tetragonal TlGaTe₂ [I4/mcm] by r²SCAN+rVV10 => elastic shear modulus 17.0 GPa, tensile modulus 42.8 GPa, Poisson ratio 0.26, theoretical density 7.18 g/cc, incompressibility K 28.6 GPa, elastic anisotropy (universal index) 0.33
BaCr2(SeO3)4 [P-1] by hybrid DFT (HSE06) => max. abs. magnetic moment per Cr atom (within atomic spheres) 2.46 μB
monoclinic Ba(IO₃)₂·H₂O [C2/c] by BEEF-vdW => volume per atom 16.4 Å³/atom; vs experiment: volume 14.91 Å³/atom (diffraction)
tetragonal Al₂CTe [I4̄2d], neutral tellurium vacancy, Te-rich by DFT (r2SCAN) => defect formation enthalpy ΔHf 3.33 eV
orthorhombic LaRh₂In₅ [Immm] by DFT (r2SCAN) => lightness in the CIE L*a*b* color space 76, CIE a* 3, b* (CIELAB color) 1, chroma C* 3
tetragonal LaAcCr₂O₈ [I4̄m2] by r²SCAN+U => theoretical band gap Eg 0.49 eV
orthorhombic Mg₃Ga₂ [Immm] by DFT (r2SCAN) => number of electrons in occupied 4s states per Ga atom 1.5, EF-referenced center of mass of the occupied Ga 4s partial DOS -6.42 eV, number of electrons in occupied 4p states per Ga atom 3.3, EF-referenced center of mass of the occupied Ga 4p partial DOS -2.81 eV
monoclinic SiBr₂ [C2/c] by r²SCAN+rVV10 => average Bader volume per Si atom 13.3 Å3, average Bader volume per Br atom 41.2 Å3